Computed values

tetragonal YOF in P4/nmm
functional: DFT-r2SCAN
300 K volume: 13.55 Å³/atom
density at room temperature: 5.06 g/cm3
static-lattice bulk modulus: 136 GPa
modulus of hydrostatic compression at a temperature of 0 K: 132 GPa
modulus of hydrostatic compression at a temperature of 300 K: 128 GPa
isobaric heat capacity at room temperature: 63.6 J/(mol K)
experiment: YOF (R-3m): volume = 13.10 Å³/atom (diffraction); YOF (rhombohedral, R-3m): density = 5.23 g/cm³ (powder, X-ray density, X-ray diffraction)

MgHfN2 in R-3m
functional: DFT-r2SCAN
isochoric heat capacity CV at T = 50 K: 9.6 J/(mol K)
isochoric heat capacity CV at T = 100 K: 27.6 J/(mol K)
isochoric heat capacity CV at T = 200 K: 58.8 J/(mol K)
isochoric heat capacity CV at T = 298 K: 75.6 J/(mol K)
isochoric heat capacity CV at T = 600 K: 92.4 J/(mol K)
isochoric heat capacity CV at T = 1000 K: 97.2 J/(mol K)

Rb4NaCd3F12 in Im-3m
functional: DFT-r2SCAN
E_above_hull: 0.0 meV atom⁻¹
atomisation energy per atom: 3.53 eV atom⁻¹
DOS at the Fermi level: 0.31 per eV per atom
Sommerfeld parameter γ from the bare DOS at EF: 14.6 mJ/(mol K²)
crystal density: 4.58 g/cm3

LaMg8Sb6 in R-3
functional: r2SCAN+rVV10
E_above_hull: 21 meV atom⁻¹
atomisation energy per atom: 2.96 eV atom⁻¹
DOS at the Fermi level: 0.18 per eV per atom
Sommerfeld parameter γ from the bare DOS at EF: 6.6 mJ/(mol K²)
crystal density: 4.32 g/cm3
E_form (SOC): -0.592 eV atom⁻¹

In2SbBi in I-42d
functional: DFT-r2SCAN
lowest zone-center optical phonon frequency (negative if imaginary): 30.18 cm⁻¹
αV/3 (300 K): 5.361 10⁻⁶/K
heat-capacity-weighted average of the mode Grüneisen parameters at room temperature: 0.585
isobaric heat capacity at room temperature: 97.48 J/(mol K)
entropy (298.15 K): 188.16 J/(mol K)

Ag4GeSb3Te8 in R-3m
functional: r2SCAN+rVV10
E_above_hull: 13 meV atom⁻¹
atomisation energy per atom: 2.91 eV atom⁻¹
DOS at the Fermi level: 0.26 per eV per atom
Sommerfeld parameter γ from the bare DOS at EF: 9.6 mJ/(mol K²)
crystal density: 7.25 g/cm3
E_form (SOC): -0.083 eV atom⁻¹

Rh2FeSi in Cmcm
functional: DFT-r2SCAN
E_above_hull: 76 meV atom⁻¹
atomisation energy per atom: 5.59 eV atom⁻¹
DOS at the Fermi level: 0.45 per eV per atom
Sommerfeld parameter γ from the bare DOS at EF: 4.24 mJ/(mol K²)
crystal density: 9.09 g/cm3

Cu3GaS4 in I-42m
functional: DFT-r2SCAN
E_above_hull: 0.0 meV atom⁻¹
atomisation energy per atom: 3.80 eV atom⁻¹
DOS at the Fermi level: 0.73 per eV per atom
Sommerfeld parameter γ from the bare DOS at EF: 13.84 mJ/(mol K²)
crystal density: 4.50 g/cm3

SrIr2In2 in I4/mmm
functional: DFT-r2SCAN
E_above_hull: 0.0 meV atom⁻¹
atomisation energy per atom: 4.59 eV atom⁻¹
DOS at the Fermi level: 0.39 per eV per atom
Sommerfeld parameter γ from the bare DOS at EF: 4.60 mJ/(mol K²)
crystal density: 10.37 g/cm3
E_form (SOC): -0.414 eV atom⁻¹

Zn3GaAl3 in P63/m
functional: DFT-r2SCAN
E_above_hull: 100 meV atom⁻¹
atomisation energy per atom: 2.48 eV atom⁻¹
DOS at the Fermi level: 0.33 per eV per atom
Sommerfeld parameter γ from the bare DOS at EF: 5.39 mJ/(mol K²)
crystal density: 5.26 g/cm3

bixbyite scandium oxide (Sc2O3)
functional: DFT-r2SCAN
isochoric heat capacity CV at T = 50 K: 5.0 J/(mol K)
isochoric heat capacity CV at T = 100 K: 27.0 J/(mol K)
isochoric heat capacity CV at T = 200 K: 71.0 J/(mol K)
isochoric heat capacity CV at T = 298 K: 94.0 J/(mol K)
isochoric heat capacity CV at T = 600 K: 115.5 J/(mol K)
isochoric heat capacity CV at T = 1000 K: 121.5 J/(mol K)
experiment: heat capacity = 94.2 J/(mol K) (298.15 K, evaluated compilation)

Sc2VCo3 in P6_3/mmc
functional: DFT-r2SCAN
E_above_hull: 57 meV atom⁻¹
atomisation energy per atom: 4.69 eV atom⁻¹
DOS at the Fermi level: 0.80 per eV per atom
Sommerfeld parameter γ from the bare DOS at EF: 11.34 mJ/(mol K²)
crystal density: 6.38 g/cm3

AuSn with Ag on 2 of 10 Au sites and In on 5 of 10 Sn sites
functional: DFT-r2SCAN
relative volume change upon formation from the pure elements: 1.62 %
heat of formation (ΔH_form): -0.207 eV/atom
energy relative to competing phases: 0.0078 eV/atom

ScNi2 in Fd-3m
functional: DFT-r2SCAN
isochoric heat capacity CV at T = 50 K: 14.7 J/(mol K)
isochoric heat capacity CV at T = 100 K: 42.0 J/(mol K)
isochoric heat capacity CV at T = 200 K: 63.3 J/(mol K)
isochoric heat capacity CV at T = 298 K: 69.3 J/(mol K)
isochoric heat capacity CV at T = 600 K: 73.5 J/(mol K)
isochoric heat capacity CV at T = 1000 K: 74.4 J/(mol K)

La2NiCuGe2 in P-6m2
functional: PBEsol+DMFT
γ: 5.730 mJ/(mol K²)

La5PdIn2 in Pbam
functional: DFT-r2SCAN
E_above_hull: 31 meV atom⁻¹
atomisation energy per atom: 4.12 eV atom⁻¹
DOS at the Fermi level: 0.94 per eV per atom
Sommerfeld parameter γ from the bare DOS at EF: 17.76 mJ/(mol K²)
crystal density: 6.69 g/cm3

tin gallium aluminum oxide glass (Ga/(Sn+Ga+Al) = 0.21, Al/(Sn+Ga+Al) = 0.19)
functional: r2SCAN+rVV10
remark: a learned potential made the glass
vibrational entropy at room temperature: 2.18 k_B per atom
zero-point energy: 73.4 meV atom⁻¹

Cu2InGaO4 in P2/m
functional: DFT-PBEsol
lowest zone-center optical phonon frequency (negative if imaginary): 49.04 cm⁻¹
αV/3 (300 K): 5.384 10⁻⁶/K
heat-capacity-weighted average of the mode Grüneisen parameters at room temperature: 0.838
isobaric heat capacity at room temperature: 159.68 J/(mol K)
entropy (298.15 K): 184.80 J/(mol K)

Ti2RuFe2IrZnGa in I2_12_12_1
functional: PBEsol+DMFT
γ: 40.656 mJ/(mol K²)

Mg3PtZn in Pmmn
functional: DFT-r2SCAN
E_above_hull: 70 meV atom⁻¹
atomisation energy per atom: 2.92 eV atom⁻¹
DOS at the Fermi level: 0.39 per eV per atom
Sommerfeld parameter γ from the bare DOS at EF: 4.65 mJ/(mol K²)
crystal density: 6.01 g/cm3
E_form (SOC): -0.449 eV atom⁻¹

Zr2V2FeCo in Amm2
functional: DFT-r2SCAN
E_above_hull: 52 meV atom⁻¹
atomisation energy per atom: 5.13 eV atom⁻¹
DOS at the Fermi level: 0.87 per eV per atom
Sommerfeld parameter γ from the bare DOS at EF: 12.36 mJ/(mol K²)
crystal density: 7.11 g/cm3

Ta2Co5ZnB2 in P4/mbm
functional: DFT-r2SCAN
E_above_hull: 43 meV atom⁻¹
atomisation energy per atom: 5.68 eV atom⁻¹
DOS at the Fermi level: 0.50 per eV per atom
Sommerfeld parameter γ from the bare DOS at EF: 11.7 mJ/(mol K²)
crystal density: 11.36 g/cm3
E_form (SOC): -0.339 eV atom⁻¹

CoTe (cobalt(II) telluride) in P6_3/mmc, on the lattice of CrTe
functional: PBEsol+DMFT
γ: 25.28 mJ/(mol K²)

CePm2Sm3N6 in C2/m
functional: DFT-r2SCAN
E_above_hull: 2 meV atom⁻¹
DOS at the Fermi level: 0.37 per eV per atom
Sommerfeld parameter γ from the bare DOS at EF: 10.6 mJ/(mol K²)
crystal density: 8.22 g/cm3
net magnetization M excluding the 4f moments of promethium and samarium: 0.00 μB per formula unit